Calculated properties

Crystal & Symmetry & measured & Method & Result \\
\hline
hexagonal Li2O2 & - & optical gap = 3.0 eV (powder, 295 K, UV/Vis diffuse reflectance) & HSE06 & calculated direct band gap 4.44 eV \\
KInS2 & I-42d & - & HSEsol & calculated direct band gap 2.95 eV; crystallographic density Dx 3.21 g/cm^3; energy relative to competing phases 34 meV atom⁻¹ \\
La6OsI10 & P-1 & - & HSE06 & calculated direct band gap 0.78 eV \\
KAgCl2 & P63mc & - & HSE06 & calculated direct band gap 4.17 eV \\
NaInO2 & P63/mmc & NaInO2 (R-3m): band gap = 3.85 eV (powder, diffuse reflectance) & HSE06 & calculated direct band gap 3.49 eV \\
CoMnS2 & I-42d & - & r2SCAN & calculated direct band gap 0.94 eV \\
CsGeIO6 & P312 & - & PBE & calculated direct band gap 2.56 eV \\
SnClF3 & P4/nmm & - & HSE06 & calculated direct band gap 3.95 eV \\
Mg2TcO4 & Imma & - & HSE06 & calculated direct band gap 3.11 eV; crystallographic density Dx 4.54 g/cm^3 \\
Mg2WTe2Cl4 & P3m1 & - & HSE06 & calculated direct band gap 1.33 eV \\
NaSc(SO4)2 & C2/m & - & HSE06 & calculated direct band gap 6.17 eV \\
La3InS6 & Pnn2 & - & HSE06 & calculated direct band gap 1.82 eV \\